Computed values

According to r2SCAN meta-GGA, HfNbMoN3 [R3] has a mean atomic volume of 11 Å³ per atom. According to SevenNet-0+D3(BJ) (machine-learned potential), AuRb$_{2}$Cl [R$\bar{3}$m, no. 166] (remark: doubtful: it relaxed to a cell whose proportions differ from the given one's by over 8%) has a mean atomic volume of 39 Å³ per atom. According to r²SCAN+U, V$_{3}$Ni$_{2}$CuCa$_{2}$O$_{12}$ [Iba2, no. 45] has a mean atomic volume of 12 Å³ per atom. According to rev-vdW-DF2, Cd$_{3}$Mg$_{2}$S$_{5}$ [R3m, no. 160] (at a pressure of 2 GPa) has a mean atomic volume of 24 Å³ per atom. At the r²SCAN+rVV10 level, Ge3AsP2 [C2/m] shows a mean atomic volume of 22 Å³ per atom. According to HSE06 hybrid DFT, CdZrIrNi [F-43m] has a mean atomic volume of 16 Å³ per atom. At the PET-OMAD-S (machine-learned potential) level, TiSiC2 [R3m] (at 4.5 GPa) shows a mean atomic volume of 11 Å³ per atom. According to MS0, Bi$_{2}$AcLi$_{3}$ [P$\bar{3}$m1, no. 164] has a mean atomic volume of 25 Å³ per atom. At the rVV10 level, hexagonal close-packed Ar shows a mean atomic volume of 35 Å³ per atom. At the r²SCAN+rVV10 level, C$_{19}$H$_{15}$ClN$_{4}$O [Cc, no. 9] shows a mean atomic volume of 10 Å³ per atom. At the r2SCAN meta-GGA level, CaNaFr$_{2}$F$_{6}$ [Fm$\bar{3}$m, no. 225] shows a mean atomic volume of 19 Å³ per atom. According to r2SCAN meta-GGA, PdFe$_{4}$Nb$_{5}$ [C2/m, no. 12] has a mean atomic volume of 15 Å³ per atom. At the DFT-LDA level, CsRb2ReO4 [I-4] shows a mean atomic volume of 20 Å³ per atom. According to HSE06 hybrid DFT, Ca$_{4}$N$_{2}$ClI [P$\bar{6}$m2, no. 187] (ε_[11$\bar{2}$0] = -3%, uniaxial) has a mean atomic volume of 21 Å³ per atom. Experimentally, Al4CaO7 (C2/c) has a volume of 12.40 Å³/atom (diffraction). According to r²SCANh, Al$_{4}$CaO$_{7}$ [C2/c, no. 15] has a mean atomic volume of 12 Å³ per atom. According to r²SCAN+rVV10, C$_{7}$H$_{5}$CuN$_{4}$S [P2$_{1}$/c, no. 14] has a mean atomic volume of 11 Å³ per atom. At the r2SCAN meta-GGA level, Eu$_{3}$Ba$_{2}$Si$_{7}$ [P$\bar{6}$2m, no. 189] shows a mean atomic volume of 25 Å³ per atom. According to r2SCAN meta-GGA, Sc2Ti2N3 [C2/m] has a mean atomic volume of 12 Å³ per atom. At the r2SCAN meta-GGA level, Nb$_{5}$ZrC$_{4}$N$_{2}$ [C2/m, no. 12] (NSP calculation) shows a mean atomic volume of 11 Å³ per atom. At the r²SCAN+rVV10 level, V$_{2}$FeTeS$_{5}$ [Cm, no. 8] shows a mean atomic volume of 19 Å³ per atom. At the r2SCAN meta-GGA level, SrCu6As2 [P4/mmm] shows a mean atomic volume of 16 Å³ per atom. At the r²SCAN+rVV10 level, SnNiY$_{2}$Se$_{6}$ [P2$_{1}$/m, no. 11] shows a mean atomic volume of 23 Å³ per atom. At the mBEEF level, VLu$_{2}$AsO$_{8}$ [I$\bar{4}$m2, no. 119] shows a mean atomic volume of 13 Å³ per atom. At the DFT (PBEsol) level, Li$_{4}$SO$_{3}$H$_{4}$ [Pm, no. 6] shows a mean atomic volume of 9 Å³ per atom. According to r²SCAN-L, NbLaP$_{2}$ [R$\bar{3}$m, no. 166] has a mean atomic volume of 21 Å³ per atom. According to r2SCAN meta-GGA, ZnSiSb$_{2}$ [Pna2$_{1}$, no. 33] has a mean atomic volume of 27 Å³ per atom. According to r2SCAN meta-GGA, Ta$_{3}$H$_{2}$ [C2/m, no. 12] has a mean atomic volume of 12 Å³ per atom. According to MACE-MPA-0 (machine-learned potential), NiPtW$_{2}$ [Pmm2, no. 25] has a mean atomic volume of 15 Å³ per atom. According to DFT-LDA, Co$_{2}$Ru$_{3}$ [I4/mmm, no. 139] has a mean atomic volume of 12 Å³ per atom. At the r²SCAN+SOC level, Ga$_{2}$AlZn$_{6}$V$_{3}$ [C2/m, no. 12] shows a mean atomic volume of 14 Å³ per atom. According to r²SCAN+D3(BJ), MoNbS$_{3}$Se [P3m1, no. 156] (ε_[11$\bar{2}$0] = -1.5%, uniaxial) has a mean atomic volume of 19 Å³ per atom. At the r2SCAN meta-GGA level, AgNiSb$_{4}$ [P2$_{1}$/c, no. 14] shows a mean atomic volume of 23 Å³ per atom.